Simulation summary

We ran r²SCAN on Cs2SrNpO6 [Fm-3m] and found that its average Bader volume of Cs is 30.9 Å³, its average Bader volume of Sr is 17.2 Å³, its average Bader volume of Np is 12.8 Å³ and its average Bader volume of O is 15.5 Å³. We ran r2SCAN with HSE06 band edges on Sr vacancy in SrMg2N2 [P-3m1] (remark: further charges may be stable) and found that its (1−/2−) double acceptor level above the valence band is 0.60 eV and its (1−/2−) double acceptor level below the conduction band is 2.31 eV. When Bi₄Te₄I₃Cl [Cm, No. 8] is calculated with SCAN0, the computed VBM–CBM gap is 2.26 eV. When BiLaSe [P4/nmm, No. 129] is calculated with r²SCAN, the K_0 is 62 GPa. When the 119Sn nuclear gamma resonance (NGR) spectrum of Sn₂CoSc [Cmcm, No. 63] is calculated with r²SCAN, the isomer shift (IS) at the Sn site relative to CaSnO₃ or SnO₂ is 1.73 mm/s, the nuclear quadrupole splitting of Sn is -1.22 mm/s, the electric field gradient V_zz at Sn is 14.3 ×10²¹ V/m² and the EFG asymmetry parameter η at the Sn site is 0.41. We ran r2SCAN with spin–orbit coupling on Cu₂GeS₃ [Fdd2, No. 43] and found that its valence-band spin splitting is 0.00 meV, its conduction-band spin splitting Δ_c is 0.00 meV and its conduction-band spin-splitting coefficient α is 0.10 eV Å. When Mn2FeSi [I4/mmm] is calculated with PBEsol+DMFT, the largest persistent d-electron local moment in the paramagnet is 2.952 μB and the maximum equal-time d-shell moment is 3.247 μB. When beta-Lu₂Si₂O₇ is calculated with r²SCAN, the square root of the 1D mean-square displacement of O at 0 K is 5.6 pm, the square root of the 1D mean-square displacement of O at 300 K is 8.5 pm, the square root of the 1D mean-square displacement of Si at 0 K is 3.9 pm, the square root of the 1D mean-square displacement of Si at 300 K is 6.1 pm, the square root of the 1D mean-square displacement of Lu at 0 K is 2.9 pm and the square root of the 1D mean-square displacement of Lu at 300 K is 6.4 pm. When HgTm₂Se₄ [Fd3̄m, No. 227] is calculated with r2SCAN+rVV10, the splitting of the top two valence bands is 0.00 eV. We ran r²SCAN on AlRu₄Sc₃ [Pmmm, No. 47] and found that its minimum ruthenium–aluminum bond distance d_min is 2.64 Å and its minimum scandium–ruthenium bond distance d_min is 2.67 Å. We ran r2SCAN with spin–orbit coupling on Mn₄SbSe₈ [R3̄m, No. 166] and found that its MAE per unit volume is -0.069 MJ/m³, its E_MAE is -0.033 meV per magnetic atom and its spin magnetization μ₀M is 0.56 T. We ran PET-OMAD-S+D3(BJ) (machine-learned potential) on scrutinyite (PbO₂) (under uniaxial strain of +0.5% in the [100] direction) (remark: without LO-TO splitting) and found that its maximum zone-center phonon frequency (no LO-TO splitting) is 599 cm⁻¹. Experimentally, unstrained PbO2 (P42/mnm) has a highest zone-centre phonon of 653 cm⁻¹ (Raman).